Task: estimate the r²SCAN with HSE06 band edges result for the Sc3Mg/Al2O3 interface (remark: a learned potential made the glass; doubtful).
Answer: hole barrier 4.96 eV

Task: estimate the r2SCAN meta-GGA result for the Ca-Au-Ga compound CaAuGa4 (Cmcm).
Answer: nearest neighbours (Au–Ga) 2.56 Å, nearest neighbours (Ga–Ga) 2.69 Å and nearest neighbours (Ca–Ga) 2.87 Å

Task: estimate the r2SCAN meta-GGA result for Ti5MoGa3 (P63/mcm).
Answer: formation energy -0.43 eV per atom

Q: What does r2SCAN meta-GGA give for Fe2Ir3 (R-3m)?
A: The resistivity times mean free path along worst axis is 17.9 ×10⁻¹⁶ Ω m².

Task: estimate the r²SCAN + spin-orbit coupling result for valence-band holes in CaAl2SiO6 (Cc) (remark: The holes are so heavy that they may hop rather than move in bands, which the calculation assumes).
Answer: Seebeck coefficient at 300 K (doping 1e+18 per cm³) 791 μV/K, Seebeck coefficient at 300 K (doping 1e+19 per cm³) 593 μV/K, Seebeck coefficient at 300 K (doping 1e+20 per cm³) 395 μV/K and Seebeck coefficient at 300 K (doping 1e+21 per cm³) 202 μV/K

Task: estimate the r²SCAN+rVV10 result for P63mc BeO(10-10) on P63/mmc SrAgP(10-10).
Answer: work of separation 0.48 J/m², shortest distance across 2.30 Å and interface dipole -0.33 eV

Q: What does r²SCAN+rVV10 give for C4H8AgN3S (P21/m)?
A: The field gradient Vzz (S) is 21.0 ×10²¹ V/m², the field gradient's asymmetry (S) is 0.11, the quadrupole coupling size (S) is 35.3 MHz and the highest NQR line (S) is 17.7 MHz.

Q: What does PBE0 give for perovskite EuMnO3?
A: The calculated band gap is 2.61 eV.

Task: estimate the r2SCAN meta-GGA result for IrGa2Ge (iridium gallium germanide) (Cmcm).
Answer: bulk modulus 130 GPa

Task: estimate the r2SCAN meta-GGA result for LaGeSbO6 (P312).
Answer: largest Pockels coefficient 0.52 pm/V, largest n3r 3.80 pm/V and largest n3r over the permittivity along the field 0.25 pm/V

Q: What does r²SCAN+rVV10 give for orthorhombic YF3(010) with a cubic Cr(100) overlayer (remark: this method failed a lab check: work of separation)?
A: The work of separation is 0.65 J/m².

Task: estimate the r²SCAN+SOC result for BaNiPF (P4/nmm) (biaxial ε∥ = -0.8%, (001) plane).
Answer: volume 18.6 Å³ per atom

Q: What does GFN1-xTB (tight binding) give for In3GaPAs3 (R3m) (under 4 GPa pressure)?
A: The volume is 24.7 Å³ per atom.

Q: What does r²SCAN+rVV10 give for orthorhombic TlAgTe(001) with a tetragonal RuO2(100) overlayer?
A: The shortest distance across is 2.16 Å and the interface dipole is 1.12 eV.

Q: What does HSE06 hybrid DFT give for the SrSnSi3O9 (0001) surface (P-6c2) (terminated by half a layer of SrSn, with 3 O beneath, from the bulk band edges)?
A: The surface ionization energy is 7.47 eV.

Q: What does r2SCAN meta-GGA give for a (110)-oriented surface of Ta2FeB2 (tantalum iron boride) (P4/mbm) (Ta-terminated, with 2 Fe beneath and, on the other side, B-terminated, with Ta2B2 beneath)?
A: The mean surface energy is 3.58 J/m² and the mean tensile surface stress averaged over directions is 3.8 N/m.

Task: estimate the r²SCAN+U result for Rb3UF7 (rubidium uranium fluoride) (Cm).
Answer: magnetic moment 0.18 μB per atom

Task: estimate the r²SCAN+rVV10 result for Rb2WS4 (rubidium tungsten sulfide) (Pnma) (300 K).
Answer: frequency below which heat is carried in 100 nm grains (50%) 28 cm-1 and frequency below which heat is carried in 100 nm grains (90%) 57 cm-1

Q: What does r²SCAN+rVV10 give for NaPuSn2Cl8 (P-1)?
A: The electron density of states mass is 11 m_e, the effective density of conduction states at 300 K is 8.7e+20 per cm³, the distance to the next conduction band of its spin is 0.03 eV, the distance to the conduction bottom of the other spin is 1.54 eV, the hole density of states mass is 21 m_e and the effective density of valence states at 300 K is 2.3e+21 per cm³.

Task: estimate the HSE06 hybrid DFT result for the Va_Rh^{0} defect (next to 2 In and 10 Rh) in Rh-In compound Rh7In (Fm-3m) (In-rich limit, 32-atom supercell) (remark: doubtful: it includes the strain energy of another functional's geometry).
Answer: formation energy 1.79 eV

Task: estimate the DFT (PBEsol) result for a nanosheet of Mg2Al2Se5 (magnesium aluminum selenide) (P-3m1) (1 monolayer).
Answer: surface electron affinity 3.38 eV

Q: What does HSE06 hybrid DFT give for Li2PbF6 (lithium lead fluoride) (P-31m)?
A: The calculated smallest direct gap is 5.345 eV.

Task: estimate the r2SCAN meta-GGA result for Sc6CN2S3 (C2/m).
Answer: elastic constant (C11) 277 GPa, elastic constant (C12) 77.5 GPa, elastic constant (C13) 76.2 GPa, elastic constant (C22) 279 GPa, elastic constant (C23) 76.7 GPa and elastic constant (C33) 266 GPa

Task: estimate the r²SCAN + spin-orbit coupling result for electrons in Na5ReO6 (C2/m).
Answer: Seebeck coefficient at 300 K (doping 1e+18 per cm³) -671 μV/K, Seebeck coefficient at 300 K (doping 1e+19 per cm³) -473 μV/K, Seebeck coefficient at 300 K (doping 1e+20 per cm³) -280 μV/K and Seebeck coefficient at 300 K (doping 1e+21 per cm³) -113 μV/K

Q: What does r2SCAN meta-GGA give for a (111)-oriented surface of Co3Al2B2 (cobalt aluminum boride) (Cmmm)?
A: The surface energy is 1.77 J/m².

Q: What does r2SCAN meta-GGA give for B7N5P2 (R3m)?
A: The formation energy is -0.60 eV per atom.

Q: What does r2SCAN meta-GGA give for CuAl on Ge(110)?
A: The interface energy is 1.03 J/m².

Q: What does r2SCAN meta-GGA give for ZnBeCr4S8 (F-43m)?
A: The magnetic moment is 0.00 μB per atom.

Task: estimate the r2SCAN meta-GGA result for BaPd2Ag10 (Fmmm).
Answer: states at the Fermi level 0.33 per eV per atom

Q: What does r2SCAN meta-GGA give for AlRuO3 (aluminum ruthenium oxide) (P21/c)?
A: The largest atomic moment is 0.87 μB, the magnetisation is 0.00 T and the size of the spin polarisation at Fermi level is 0.00 %.

Task: estimate the r2SCAN meta-GGA result for CdO (cadmium oxide) (Pm-3n).
Answer: volume 20.3 Å³ per atom
Measurements on CdO (Fm-3m) find a volume of 12.95 Å³/atom (diffraction).

Q: What does HSE06 hybrid DFT give for K2NiF4-type Ca2SiO4 (I4/mmm)?
A: The calculated smallest direct gap is 6.952 eV.